Simulation summary

Crystal  Space group  Case  Functional  Remark  Result  expt.
Li2CdGeSe4  Pmn21  temperature: 300  Boltzmann equation in PET-MAD, on a structure that the potential relaxed and DFT didn't  -  fractional contribution of the wave-like channel to κ$_{ph}$ at room temperature from the BTE using a machine-learning potential (MLP) 2.00 %; Γ$_{4ph}$/Γ$_{total}$ of heat-carrying modes (300 K, BTE, ML potential) 12.0 %; phonon mean free path at which the normalized cumulative κ$_L$ reaches 0.5 (BTE with an MLFF, T = 300 K) 87.3 nm; lattice thermal conductivity along the a axis at room temperature from the Boltzmann transport equation with a machine learning interatomic potential 4.08 W m-1 K-1; κ$_{lat}$ along the b axis at room temperature from the phonon Boltzmann equation with a machine-learned potential 2.37 W m-1 K-1; lattice thermal conductivity κ$_L$ in the c direction at room temperature from the phonon BTE with a machine learning interatomic potential 3.89 W m-1 K-1  -
W2NiB2  Immm  (112) surface, ending in B over W  r²SCAN  -  out-of-plane displacement of outer boron atoms (positive away from the slab centre) -0.06 angstrom  -
MgHfZn2  Fm-3m  (110) surface, 4.6 Å film  r²SCAN  -  surface formation energy 1.22 J m-2  -
AlIr$_4$Mn$_3$  Pmmm  -  r²SCAN  -  modulus of elasticity in shear 121 GPa; Young's modulus of elasticity 309 GPa; Poisson's ratio 0.28; ρ 14.4 g/cm^3; bulk modulus under hydrostatic loading 235 GPa; A^U 0.38  -
Al$_2$Co$_3$Ti  Cmmm  -  r²SCAN  -  electric field gradient V$_{zz}$ at Ti 0.68 ×10²¹ V/m²; η of the EFG at Ti 0.17; modulus of the titanium nuclear quadrupole coupling e²Qq/h 4.06 MHz; maximum titanium nuclear quadrupole resonance (NQR) frequency 0.868 MHz  -
Ga4Se3S  P63mc  electrons  HSE06 with spin–orbit coupling  -  thermoelectric power (TEP) at 600 K with doping of 1e+18 per cubic centimetre -609 μV/K; thermoelectric power (TEP) at 600 K with doping of 1e+19 per cubic centimetre -411 μV/K; thermoelectric power (TEP) at 600 K with doping of 1e+20 per cubic centimetre -222 μV/K; thermoelectric power (TEP) at 600 K with doping of 1e+21 per cubic centimetre -80 μV/K  -
AuRbSe(100)  Cmcm  AuRbSe termination above AuRbSe  r2SCAN+rVV10  -  direction-averaged surface stress (tensile positive) 0.2 N/m  -
Pd$_3$Ir  I4/mmm  neutral Pd vacancy (site 1 of 2), supercell of 32 atoms  r²SCAN  -  mean radial displacement of the defect's first coordination shell (positive outward) -0.051 angstrom; greatest distance moved by any host atom 0.090 angstrom  -
ordered Hf$_{0.5}$Ti$_{1.5}$N  Imma  -  r²SCAN  -  wavenumber of the lowest-lying optical phonon at the Brillouin zone centre (negative if imaginary) 55.87 cm-1  -
SrCuScSeS2  Cmcm  holes  r2SCAN with spin–orbit coupling  The undoped crystal's own electrons and holes change the coefficient by 10 μV/K or more up to 10¹⁸ per cm³ at 900 K, and the second set's often at heavier doping and lower temperature too. Those values hang on the gap, and on giving electrons and holes the same relaxation time. r2SCAN usually makes a gap too narrow. HSE06 gives these bands a gap of 1.68 eV  thermoelectric power (TEP) at room temperature with doping of 1e+18 per cubic centimetre 496 μV/K; thermoelectric power (TEP) at room temperature with doping of 1e+19 per cubic centimetre 303 μV/K; thermoelectric power (TEP) at room temperature with doping of 1e+20 per cubic centimetre 146 μV/K; thermoelectric power (TEP) at room temperature with doping of 1e+21 per cubic centimetre 59 μV/K  -
CdNa$_2$Br$_2$Cl$_2$  Cmmm  -  r2SCAN+rVV10  -  energy above the convex hull 10 meV per atom; atomisation energy per atom 2.98 eV per atom; ρ 3.59 g/cm^3  -
BiPd$_2$Ca$_8$  C2/m  -  r²SCAN  -  product of resistivity and electron mean free path along the least favourable axis 37.6 ×10⁻¹⁶ Ω m²  -
Ni$_2$Y$_2$Te  P$\bar{6}$m2  -  r²SCAN  -  density of electronic states at ε$_F$ 0.94 per eV per atom  -
Rb2Ce(BO3)2  R-3m  -  r²SCAN  -  atomic volume 15.1 Å³/atom  -
delafossite CoCuO$_2$  R$\bar{3}$m  -  SevenNet-l3i5 (machine-learned potential)  -  atomic volume 11.2 Å³/atom  volume 10.05 Å³/atom (diffraction)
C$_{11}$H$_7$NO$_2$  P$\bar{1}$  -  r2SCAN+rVV10  -  energy above the convex hull 343 meV per atom; atomisation energy per atom 5.35 eV per atom; ρ 1.50 g/cm^3  -
AlCsSe$_2$(010)  C2/c  -  r²SCAN  -  surface ionization potential (IP) 4.63 eV  -
CoKRbO$_3$  P2$_1$/m  -  r2SCAN+U shifted to the HSE06 gap  -  long-wavelength refractive index 2.03; clamped-ion dielectric permittivity ε(∞) 4.12; 589 nm refractive index 2.23; optical birefringence (λ → ∞) 0.258; refractive-index anisotropy at 589 nm 0.413; direct-transition absorption onset at α = 1 × 10⁴ cm⁻¹ 2.58 eV  -
Al$_x$Ga$_{1-x}$As (x = 0.4375)/Al$_{0.25}$Ga$_{0.75}$As$_{0.8125}$P$_{0.1875}$ heterostructure grown on GaAs$_{0.25}$P$_{0.75}$(001)  -  -  HSE06 with spin–orbit coupling  -  conduction-band edge of Al$_{0.25}$Ga$_{0.75}$As$_{0.8125}$P$_{0.1875}$ above that of Al$_{0.4375}$Ga$_{0.5625}$As 0.0573 eV; valence-band edge of Al$_{0.4375}$Ga$_{0.5625}$As above that of Al$_{0.25}$Ga$_{0.75}$As$_{0.8125}$P$_{0.1875}$ -0.000762 eV; calculated energy gap of Al$_{0.4375}$Ga$_{0.5625}$As 1.68 eV; calculated energy gap of Al$_{0.25}$Ga$_{0.75}$As$_{0.8125}$P$_{0.1875}$ 1.74 eV  -
Au$_2$SrO$_2$  I4$_1$/amd  -  r2SCAN+D4  -  wavenumber of the lowest-lying optical phonon at the Brillouin zone centre (negative if imaginary) -88.55 cm-1; average ε$_∞$ 6.229; isotropically averaged refractive index n(λ → ∞) 2.496  -
Re$_2$MgSr$_4$O$_{12}$  R$\bar{3}$m  holes in the valence band  HSE06 with spin–orbit coupling  -  thermoelectric power (TEP) at 900 K with doping of 1e+18 per cubic centimetre 848 μV/K; thermoelectric power (TEP) at 900 K with doping of 1e+19 per cubic centimetre 650 μV/K; thermoelectric power (TEP) at 900 K with doping of 1e+20 per cubic centimetre 451 μV/K; thermoelectric power (TEP) at 900 K with doping of 1e+21 per cubic centimetre 252 μV/K  -
AgLi$_2$NaI$_4$  I$\bar{4}$2m  -1.5% axial strain in the [110] direction  GGA-PBEsol  without LO-TO splitting  ω$_{max}$(Γ) 289 cm-1  -
AlCuLaSrO$_5$  Pbcm  -  r²SCAN  -  magnetic moment per atom 0.00 μB/atom  -
HgMnTeO6  P312  -  r2SCAN+U  -  electric field gradient V$_{zz}$ at O -10.9 ×10²¹ V/m²; η of the EFG at O 0.57; modulus of the oxygen nuclear quadrupole coupling e²Qq/h 6.75 MHz; maximum oxygen nuclear quadrupole resonance (NQR) frequency 1.92 MHz  -
Bi$_2$LuO$_4$Cl  P4/mmm  -  r²SCAN  -  elastic stiffness C11 184 GPa; elastic stiffness C12 102 GPa; elastic stiffness C13 32.5 GPa; elastic stiffness C33 92.4 GPa; elastic stiffness C44 25.3 GPa; elastic stiffness C66 97.4 GPa  -
amorphous In51Sn29Zn12Ge8 oxide  -  -  r2SCAN+rVV10  a learned potential made the glass  Cahill-Pohl lower limit to the thermal conductivity at room temperature 0.92 W m-1 K-1; Cahill–Pohl κ$_{min}$(T → ∞) 1.0 W m-1 K-1; speed of sound (longitudinal) 5.09 km/s; shear wave speed 2.54 km/s  -
SrSn$_2$As$_2$(0001) grown on Sb$_2$Te$_3$(0001)  -  -  r2SCAN+rVV10  this method failed a lab check: work of separation  work of separation per unit area 0.489 J m-2  -
stannite ZnCu$_2$SiSe$_4$  -  at a temperature of 300 K  r²SCAN  -  lattice heat conductivity 5.6 W m-1 K-1; monoisotopic lattice thermal conductivity 5.7 W m-1 K-1; lattice thermal conductivity including grain-boundary scattering (100 nm grains) 2.4 W m-1 K-1; thermal diffusivity due to phonons 3.1 mm²/s; constant-volume heat capacity 1.83 MJ/(m³ K); anharmonic phonon linewidth as a percentage of phonon frequency (weighted by heat capacity) 2.2  -
TaMnRa$_2$O$_6$  I4/mmm  -  r2SCAN+U shifted to the HSE06 gap  -  long-wavelength refractive index 2.15; clamped-ion dielectric permittivity ε(∞) 4.61; 589 nm refractive index 2.22; optical birefringence (λ → ∞) 0.136; refractive-index anisotropy at 589 nm 0.179; Abbe value 19  -
PtPd$_4$Zr  Cmmm  -  r²SCAN  -  nearest-neighbour spacing d(Pd–Pd) 2.78 angstrom; minimum Zr–Pd interatomic distance 2.78 angstrom; minimum Pd–Pt interatomic distance 2.79 angstrom  -
Sr$_2$CaAs$_2$O$_8$  R$\bar{3}$m  -  r²SCAN  has imaginary modes; without LO-TO splitting  ω$_{max}$(Γ) 920 cm-1  -
gamma-CuMoO4  P-1  (001) surface, ending in O over O, Cu, O, O, Mo, Cu, O, O, Mo, 2 O, O and O  r²SCAN  -  local moment on the copper atoms nearest the surface 0.65 Bohr magnetons  -